First-principles data

BEEF-vdW run on Ag2CuSn (Pmmm, orthorhombic) finished: formation energy = 0.07 eV per atom
PBEsol run on SrAl2As2 (P63/mmc, hexagonal) finished: lattice constant a = 4.014 Å, lattice constant c = 17.44 Å
r2SCAN run on SrLa2YRu (P4/mmm, tetragonal) finished: permittivity at 633 nm (ε1) = 0.72, permittivity at 633 nm (ε2) = 13
r2SCAN run on Pd5SnTe (P4/mmm, tetragonal) finished: states at the Fermi level = 0.63 per eV per atom
r2SCAN run on Ba2Sr3Ga2 (C2/m, monoclinic) finished: elastic constant (C11) = 26.9 GPa, elastic constant (C12) = 11.4 GPa, elastic constant (C13) = 12.7 GPa, elastic constant (C22) = 27.3 GPa, elastic constant (C23) = 4.9 GPa, elastic constant (C33) = 26.9 GPa
r2SCAN with HSE06 band edges run on ilmenite-type LiNbO3 (R-3), interstitial Li, in the growth that favours it most (remark: further charges may be stable) finished: formation energy with Fermi level at valence band top (charge +1) = -3.55 eV, formation energy with Fermi level at valence band top (charge 0) = 1.05 eV
r2SCAN run on Ba3Au4In4 (Immm, orthorhombic) finished: electrons per atom (filled shells, Ba 5p) = 6.0, band centre from the Fermi level (filled shells, Ba 5p) = -13.85 eV, electrons per atom (filled shells, Au 5d) = 9.7, band centre from the Fermi level (filled shells, Au 5d) = -4.59 eV, electrons per atom (filled shells, In 5s) = 1.5, band centre from the Fermi level (filled shells, In 5s) = -5.32 eV
r2SCAN+rVV10 run on Ag2TcCl6 (R-3, rhombohedral) finished: electron density of states mass = 4.7 m_e, effective density of conduction states at 300 K = 2.6e+20 per cm³, distance to the next conduction band of its spin = 0.08 eV, hole mass = 3.9 m_e, hole density of states mass = 4.2 m_e, effective density of valence states at 300 K = 2.2e+20 per cm³
HSE06 run on Ba2GdRuO6 (Fm-3m, cubic) finished: calculated band gap = 2.19 eV
r2SCAN run on Rh3Bi2Se2 (C2/m, monoclinic) finished: states at Fermi level with spin-orbit coupling = 0.49 per eV per atom
AM05, Reuss's bound, as under hydrostatic pressure run on magnesite (MgCO3) finished: bulk modulus = 101 GPa; vs experiment: bulk modulus = 113.8 GPa (calcite type, 298 K, adiabatic, Hill average from measured single-crystal stiffnesses, ultrasonic pulse)
r2SCAN run on Er2Si2O7 (P21/c), at 300 K finished: lattice thermal conductivity (a) = 6.1 W/(m K), lattice thermal conductivity (b) = 5.6 W/(m K), lattice thermal conductivity (c) = 6.5 W/(m K); vs experiment: Er2Si2O7 (C2/m): thermal conductivity = 4.6 W/(m K) (polycrystal, 295 K, steady-state thermoreflectance)